First-principles data

LiScO2 (I41/amd)
functional: HSE
volume: 10.1 Å³/atom

rhombohedral ordered Ga0.5In0.5N (R-3m)
functional: GGA-PBEsol
remark: doubtful
static permittivity: 49.3

cubic lithium zinc phosphide (F-43m)
functional: GGA-PBE
lattice constant a: 5.742 Å
density: 3.623 g/cm³
mean distance to the nearest neighbour: 2.487 Å
shortest distance from Zn to its first shell of neighbours: 2.487 Å
longest distance from Zn to its first shell of neighbours: 2.487 Å
experiment: a = 5.76 Å

tetragonal CaMgPd5 (I-4m2)
functional: r²SCAN
energy of formation: -0.52 eV/atom

B2 ZnY (Pm-3m)
functional: PET-OMat-S (machine-learned potential)
remark: without LO-TO splitting
top optical phonon: 137 cm-1

quartz-type BPO4 (P3121)
functional: r²SCAN
electronic permittivity by r2SCAN: 2.66
experiment: BPO4 (tetragonal I-4): electronic permittivity = 2.7 (single crystal, in the basal plane, 300 K, FTIR reflectivity)

trigonal Mo2Zn9Al3 (P-3m1)
functional: r²SCAN
density: 6.45 g/cm³
energy above competing phases: 23 meV/atom
cohesive energy: 2.64 eV/atom
states at Fermi level: 0.26 per eV per atom

tetragonal RhTh2N2 (I4/mmm)
functional: phonons alone in r2SCAN, at 300 K
mean free path of electrons at 300 K in r2SCAN: 12.9 nm

hexagonal LaYAu2Si2 (P-6m2)
functional: r²SCAN
density: 8.56 g/cm³
cohesive energy: 4.97 eV/atom
states at Fermi level: 0.452 per eV per atom

tetragonal Sr2NiNbO6 (P4/m)
functional: r²SCAN
calculated band gap: 0.00 eV

monoclinic Ta2VRu3 (C2/m)
functional: GGA-PBE
energy of formation: -0.30 eV/atom

fluorite-type SrCl2 (Fm-3m)
functional: PBE0@PBE
calculated band gap: 7.46 eV
experiment: band gap = 7.5 eV

Y2TeO6 (P321)
functional: HSE
calculated least direct gap: 5.43 eV
calculated band gap with spin-orbit coupling: 5.30 eV
density: 5.44 g/cm³
energy above competing phases: -122 meV/atom

hexagonal BaLi5 (P6/mmm)
functional: DFT-LDA
energy of formation: 0.03 eV/atom

tetragonal BaRhPF (P4/nmm)
functional: GGA-PBE
density: 6.06 g/cm³
energy above competing phases: 25 meV/atom
cohesive energy: 5.12 eV/atom
states at Fermi level: 0.72 per eV per atom

tetragonal KFePO4 (I-4)
functional: r2SCAN+rVV10
density: 3.09 g/cm³
energy above competing phases: 42 meV/atom
cohesive energy: 5.15 eV/atom

tetragonal Gd2GeWO8 (I-4)
functional: r²SCAN
density: 7.83 g/cm³
cohesive energy: 6.47 eV/atom

orthorhombic KPbBi (Imm2)
functional: r²SCAN
energy of formation: -0.38 eV/atom

hexagonal niobium dioxyfluoride (P-6m2)
functional: r2SCAN+rVV10
net moment: 0.00 μB/atom

α-quartz GeO2 (P3121), neutral O vacancy, 27-atom cell, Ge-rich
functional: GGA-PBEsol
defect formation energy: 0.69 eV

Mn2Ni4InSn (P4/mmm)
functional: r²SCAN
density: 8.79 g/cm³
energy above competing phases: 29 meV/atom
cohesive energy: 4.07 eV/atom
states at Fermi level: 0.62 per eV per atom

ordered In0.125Ga0.875Se0.625S0.375, isolated sheet
functional: MACE-MPA-0 (machine-learned potential)
energy of mixing from In8Se5S3 and Ga8Se5S3 as such sheets: 9.038 meV/atom

monoclinic InSb2S4Cl (C2/m)
functional: r2SCAN+rVV10
mean electron mass: 0.45 m_e

hexagonal Ta2WN3 (P-62m)
functional: MACE-MPA-0 (machine-learned potential)
lowest optical phonon at the zone centre (negative if imaginary): 54.42 cm⁻¹